Simulation summary

Crystal  Space group  System  Method  Result  measured
Zr5Sn4  P63/mcm  -  PBEsol, quasi-harmonic to first order, at constant pressure, with the electrons' part, if any  heat capacity at constant pressure at 300 K by PBEsol 220.5 J/(mol K)  -
CuKLa2S3Te  Cmcm, no. 63  element: Cu  PBEsol, harmonic  ratio of the lowest phonon gap's upper edge to its lower (1 if there is no gap) by PBEsol 1.08; zero-point energy by PBEsol 26.6 meV per atom; vibrational entropy at 298 K by PBEsol 312.8 J/(mol K); mean frequency of Cu's vibrations by PBEsol 102 cm⁻¹; mean force constant of Cu by PBEsol 49 N/m; root-mean-square displacement of Cu along one axis at 0 K by PBEsol 0.0568 Å  -
D022 NbNi3  -  -  PET-OMAD-S (machine-learned potential)  lowest optical phonon at the zone centre (negative if imaginary) 182.2 cm⁻¹; mean linear thermal expansion coefficient at 300 K 10.67 10⁻⁶/K; thermal expansion coefficient across the c axis at 300 K 6.584 10⁻⁶/K; thermal expansion coefficient along the c axis at 300 K 18.85 10⁻⁶/K; mean Grüneisen parameter at 300 K 2.095; heat capacity at constant pressure at 300 K 94.56 J/(mol K)  -
wurtzite AlN  P63mc, no. 186  -  PET-OMAD-S (machine-learned potential)  lowest optical phonon at the zone centre (negative if imaginary) 224.5 cm⁻¹; mean linear thermal expansion coefficient at 300 K 3.371 10⁻⁶/K; thermal expansion coefficient across the c axis at 300 K 4.205 10⁻⁶/K; thermal expansion coefficient along the c axis at 300 K 1.702 10⁻⁶/K; mean Grüneisen parameter at 300 K 0.800; heat capacity at constant pressure at 300 K 30.84 J/(mol K)  linear thermal expansion coefficient 4.4 10⁻⁶/K (ceramic, >99.8% purity), linear thermal expansion coefficient 3.04 10⁻⁶/K (in the basal plane, at 300 K), linear thermal expansion coefficient 4.2 10⁻⁶/K (along c, 293 to 1073 K), heat capacity 30.4 J/(mol K)
ErO4P  Cmcm, no. 63  -  PBEsol, quasi-harmonic to first order, at constant pressure  heat capacity at constant pressure at 300 K by PBEsol 102.0 J/(mol K)  -
BaZn2Si2 (barium zinc silicide)  I4/mmm, no. 139  -  PBEsol  lowest optical phonon at the zone centre (negative if imaginary) 74.87 cm⁻¹; mean linear thermal expansion coefficient at 300 K 14.29 10⁻⁶/K; mean Grüneisen parameter at 300 K 1.543; heat capacity at constant pressure at 300 K 119.55 J/(mol K); entropy at 298.15 K 169.70 J/(mol K)  -
hexagonal Na3Sb  P63/mmc, no. 194  -  PET-OMAD-S (machine-learned potential)  mean linear thermal expansion coefficient at 300 K 27.54 10⁻⁶/K; thermal expansion coefficient across the c axis at 300 K 35.38 10⁻⁶/K; thermal expansion coefficient along the c axis at 300 K 11.86 10⁻⁶/K; mean Grüneisen parameter at 300 K 1.160; heat capacity at constant pressure at 300 K 99.48 J/(mol K); entropy at 298.15 K 169.88 J/(mol K)  standard entropy 176.2 J/(mol K) (298 K)
3C-CGe  -  -  PBEsol  mean linear thermal expansion coefficient at 300 K 3.481 10⁻⁶/K; mean Grüneisen parameter at 300 K 0.841; heat capacity at constant pressure at 300 K 33.06 J/(mol K); entropy at 298.15 K 28.82 J/(mol K)  -
BiBrS  Pnma, no. 62  -  PBEsol, harmonic, at constant volume  harmonic heat capacity at 298 K by PBEsol 71.7 J/(mol K)  -
STeZn2  P3m1, no. 156  -  PBEsol  lowest optical phonon at the zone centre (negative if imaginary) 47.87 cm⁻¹; mean linear thermal expansion coefficient at 300 K 8.068 10⁻⁶/K; thermal expansion coefficient across the c axis at 300 K 9.997 10⁻⁶/K; thermal expansion coefficient along the c axis at 300 K 4.210 10⁻⁶/K; mean Grüneisen parameter at 300 K 0.869; heat capacity at constant pressure at 300 K 94.48 J/(mol K)  -
Li-Ir-Pt-Ga compound Li11Ir7Pt4Ga22  C2/m, no. 12  -  a learned potential, quasi-harmonic to first order, at constant pressure, on a structure that the potential relaxed and DFT didn't  heat capacity at constant pressure at 300 K by a learned potential 1025 J/(mol K)  -
YbAg3  Pmmn  -  PBEsol, quasi-harmonic to first order, at constant pressure, with the electrons' part, if any  heat capacity at constant pressure at 300 K by PBEsol 105.6 J/(mol K)  -